1. AgLu2Mg (No. 225): PBEsol elastic constant C44 39.33 GPa, Drude plasma energy (mean over directions) 4.293 eV, resistivity times mean free path, ρλ (mean over directions) 11.55 10⁻¹⁶ Ω m², Poisson's ratio (Hill average) 0.321, longitudinal speed of sound in a polycrystal 3.329 km/s, transverse speed of sound in a polycrystal 1.711 km/s
2. tetragonal CuAlS2(101) deposited on cubic HfO2(111), coincidence cell 2: r2SCAN+rVV10 work of separation 1.09 J/m², shortest distance across 1.73 Å, interface dipole 1.67 eV
3. KHCl2 (No. 140): PBEsol energy of formation -1.3 eV per atom
4. HfBaSe3 (No. 2): r2SCAN+rVV10 energy of formation -1.9 eV per atom
5. Sr2BiGaTe5 (Cmc21): r2SCAN+rVV10 field gradient Vzz (Bi) -10.3 ×10²¹ V/m², field gradient's asymmetry (Bi) 0.45, quadrupole coupling size (Bi) 105 MHz, highest NQR line (Bi) 17.3 MHz, field gradient Vzz (Ga) -3.26 ×10²¹ V/m², field gradient's asymmetry (Ga) 0.40
6. Bi4Te5Se (C2/m): r2SCAN+rVV10 colour CIELAB (L*) 79, colour CIELAB (a*) 3, colour CIELAB (b*) -4, colour CIELAB (C*) 5
7. ordered Cs0.5Rb1.5Te (No. 115): r2SCAN-L calculated smallest direct gap 2.088 eV
8. InNiLa4 (No. 15): r²SCAN absorption of a small sphere in water (400 to 700 nm) 18 μm²/μm³, absorption of a small sphere in water (700 to 1350 nm) 4.4 μm²/μm³
9. cubic YOF (110) surface (No. 216), terminated by half a plane of YOF over YOF, from the bulk band edges: HSE06 surface ionization energy 7.0 eV
10. MgV5Ru6 (Immm): r²SCAN field gradient Vzz (Mg) -0.15 ×10²¹ V/m², field gradient's asymmetry (Mg) 0.07, quadrupole coupling size (Mg) 0.712 MHz, highest NQR line (Mg) 0.213 MHz
11. cubic BN(110) deposited on orthorhombic YF3(010): r2SCAN+rVV10 work of separation 1.19 J/m², shortest distance across 1.53 Å, interface dipole 1.17 eV
12. VFr2Cl6 (No. 139): r2SCAN+U+rVV10 rms displacement along one axis at 0 K (Fr) 0.043 Å, rms displacement along one axis at 0 K (V) 0.049 Å, rms displacement along one axis at 0 K (Cl) 0.063 Å
13. Fe2Ni2Li3O8 (No. 2): r2SCAN+U electron mass (at 13° from [10−1]) 0.59 m_e, electron mass (at 23° from [101]) 0.74 m_e, electron mass (at 8° from b) 1.2 m_e
14. TaZr5 (No. 189): SevenNet-0 (machine-learned potential) bulk modulus 104 GPa
15. Ta5Fe (C2/m): r²SCAN states at Fermi level with spin-orbit coupling 0.84 per eV per atom, cohesive energy with spin-orbit coupling 7.02 eV/atom
16. Cu2CeLi2S4 (No. 12): r²SCAN electron density of states mass 30 m_e, effective density of conduction states at 300 K 4e+21 per cm³, distance to the next conduction band 0.01 eV, hole mass 1.5 m_e, hole density of states mass 5.3 m_e, effective density of valence states at 300 K 3.1e+20 per cm³
17. Hg2Cd4S5Se (No. 156), neutral Ne interstitial (Ne_i), 36 atoms/cell: r²SCAN calculated widest gap near the Fermi level 0.332 eV, calculated gap between filled and empty levels 0.332 eV
18. Ni3Au4 (I4/mmm), -1.2% uniaxial strain along [100]: PBEsol+DMFT calculated band gap 0.0 eV
19. chalcopyrite-type CuPN2: HSE06 net moment 0.0 μB per atom
20. SrPtCuGa2 (P4/nmm), Zn substituting for Ga (5-fold site), 25% Zn: TM density of states within about 0.4 eV of the Fermi level 0.459 states/eV per atom
21. cyanospinel K2ZnC4N4: HSE06 isotropic shear modulus 4.82 GPa, isotropic Young's modulus 13.2 GPa, isotropic Poisson's ratio 0.371, elastic constant C11 25.5 GPa, elastic constant C12 13.0 GPa, elastic constant C13 13.0 GPa
22. SnRuCoTi (No. 216): r²SCAN reflectance (450 nm) 57 %, reflectance (550 nm) 53 %, reflectance (633 nm) 44 %, reflectance (650 nm) 43 %
23. t-NbLaO4: r²SCAN volume 14 Å³ per atom [experiment: NbLaO4 (C2/c): volume 13.85 Å³/atom (diffraction)]
24. Ta3V2Ga3 (P63/mcm): r²SCAN electrons per atom (filled shells, Ta 5d) 4.0, band centre from the Fermi level (filled shells, Ta 5d) -2.19 eV, electrons per atom (filled shells, V 3d) 3.9, band centre from the Fermi level (filled shells, V 3d) -1.62 eV, electrons per atom (filled shells, Ga 4s) 1.1, band centre from the Fermi level (filled shells, Ga 4s) -7.22 eV